CB electrons in AuLaBa2O6 (space group Fm-3m, No. 225) was studied in HSE06+SOC, where its Seebeck coefficient at 300 K and a carrier concentration of 1e+18 cm⁻³ equals -624 μV/K, its Seebeck coefficient at 300 K and a carrier concentration of 1e+19 cm⁻³ equals -425 μV/K, its Seebeck coefficient at 300 K and a carrier concentration of 1e+20 cm⁻³ equals -228 μV/K and its Seebeck coefficient at 300 K and a carrier concentration of 1e+21 cm⁻³ equals -52 μV/K. zinc manganite (space group I41/amd, No. 141) was studied in r²SCAN, where its heat of formation equals -1.99 eV/atom. In the lab, it shows a formation enthalpy of -1337 kJ/mol (hetaerolite, 298.15 K). Within r²SCAN, the (015) surface of Ac3Cu4Ge4 (space group Immm) is found to have a work function of 3.70 eV. Within HSE06+D3, TiCo2Si (space group Fm-3m, No. 225) is found to have a net spin moment of 0.50 μB/atom. When it is measured, the saturation moment per atom is 0.4725 μB (polycrystal, 2 K, SQUID-VSM saturation magnetization). Within r²SCAN+rVV10, Ba4GeAs4 (space group P-43n) is found to have a bulk modulus B of 41 GPa. The O vacancy in BaTe2O6 (space group Cmcm, No. 63) (16h site at (0.24, 0.11, 0.04), under the most favorable growth conditions for the defect) was studied in r²SCAN with HSE06 band edges (remark: further charges may be stable), where its charge-state +2 formation energy (EF at the VB maximum) equals -2.16 eV, its charge-state +1 formation energy (EF at the VB maximum) equals -0.47 eV, its charge-state 0 formation energy (EF at the VB maximum) equals 0.86 eV, its charge-state -1 formation energy (EF at the VB maximum) equals 3.48 eV and its charge-state -2 formation energy (EF at the VB maximum) equals 5.11 eV. Within r²SCAN with HSE06 band edges, P substituting for Si in lanthanum disilicate (space group C2/m, No. 12) is found to have a (+1/−1) transition level above the valence band of 4.83 eV and a (+1/−1) transition level below the conduction band of 1.39 eV. Within r²SCAN, samarium borate (space group P-1, No. 2) is found to have a bulk modulus B of 86 GPa. NiBaSi (space group P213, No. 198) was studied in r²SCAN, where its absolute value of the nuclear quadrupole coupling constant of nickel equals 9.44 MHz, its highest-frequency Ni NQR line equals 4.72 MHz, its electric field gradient Vzz at Si equals 4.71 ×10²¹ V/m² and its electric field gradient asymmetry η at the silicon nucleus equals 0.00. Within r²SCAN, WHoB4 (space group Pbam, No. 55) is found to have a root-mean-square displacement of boron atoms along a at 298 K of 0.058 Å, a root-mean-square displacement of boron atoms along b at 298 K of 0.058 Å and a B c-axis RMS displacement at 298 K of 0.062 Å. PdNiTl2Cl6 (space group Fm-3m, No. 225) was studied in r²SCAN+U, where its volume equals 23.6 Å^3/atom. Ti8FeCu3 (space group P4/mmm) was studied in r²SCAN, where its heat of formation equals -0.11 eV/atom. VAgF5 (space group C2/c, No. 15) was studied in HSE06, where its high-frequency dielectric constant ε∞ equals 2.63, its refractive index equals 1.62, its double refraction equals 0.120, its sub-bandgap reflectance equals 0.056 and its electronic polarizability equals 8.63 Å³ per formula unit. Within PBEsol, VLaSrO4 (space group Cmmm, No. 65) is found to have a volume of 13.1 Å^3/atom. Within r²SCAN+rVV10 shifted to the HSE06 gap, C14H24N6Rb2 (space group P-1, No. 2) is found to have a theoretical absorption onset relative to the band gap of 0.01 eV and a maximum theoretical PV efficiency for a 0.5-micrometer-thick absorber (direct absorption only) of 23.5 %. Within HSE06+SOC, holes in Ga3AsS3 (space group Cm) is found to have a Seebeck coefficient at 600 K and a carrier concentration of 1e+18 cm⁻³ of 625 μV/K, a Seebeck coefficient at 600 K and a carrier concentration of 1e+19 cm⁻³ of 427 μV/K, a Seebeck coefficient at 600 K and a carrier concentration of 1e+20 cm⁻³ of 233 μV/K and a Seebeck coefficient at 600 K and a carrier concentration of 1e+21 cm⁻³ of 59 μV/K. Ge3InGaTe6 (space group R3m, No. 160) was studied in r²SCAN+rVV10, where its wavenumber of the lowest-lying optical phonon at the Brillouin zone centre (negative if imaginary) equals 23.25 cm-1. Within r²SCAN+rVV10, C9H11ClCu2O10 (space group Cmcm, No. 63) is found to have a pressure derivative of the band gap of 63.0 meV/GPa, a theoretical slope of Eg versus the natural logarithm of volume of -1.20 eV, a theoretical logarithmic volume derivative of the minimum direct bandgap of -1.20 eV, a d ln M/d ln V of -0.04 and a bulk modulus under hydrostatic loading of 19.0 GPa. Within r²SCAN+SOC, Al2GeTe (space group I-42d, No. 122) is found to have an undoped Seebeck coefficient at 600 K of -168 μV/K and an undoped Seebeck coefficient at 900 K of -111 μV/K. Within r²SCAN, HfCa6S8 (space group Fm-3m, No. 225) (T = 300 K) is found to have a frequency below which phonons contribute 50% of κL in 100 nm grains of 103 cm-1 and a frequency below which phonons contribute 90% of κL in 100 nm grains of 210 cm-1. HfTiAu8Zn6 (space group Cmmm) (+2.4% uniaxial strain along [100]) was studied in r²SCAN, where its longest Au bond length in the first coordination shell equals 3.305 Å and its mean transverse normal strain equals -1.028 %. Within r²SCAN+rVV10, a (10-110)-oriented TeSe2 surface (space group R-3m, No. 166) (Se-terminated, with Se, Te and Se beneath) is found to have a surface energy of 0.27 J m⁻². Au3In on AlGaAs2(110) was studied in r²SCAN with HSE06 band edges (remark: this method failed its lab check), where its Schottky barrier to the conduction band equals 1.12 eV and its Schottky barrier to the valence band equals 0.62 eV. ScTi2NbN4 (space group P2/m) was studied in r²SCAN, where its elastic stiffness constant C11 equals 517 GPa, its elastic stiffness constant C12 equals 159 GPa, its elastic stiffness constant C13 equals 175 GPa, its elastic stiffness constant C22 equals 507 GPa, its elastic stiffness constant C23 equals 174 GPa and its elastic stiffness constant C33 equals 496 GPa.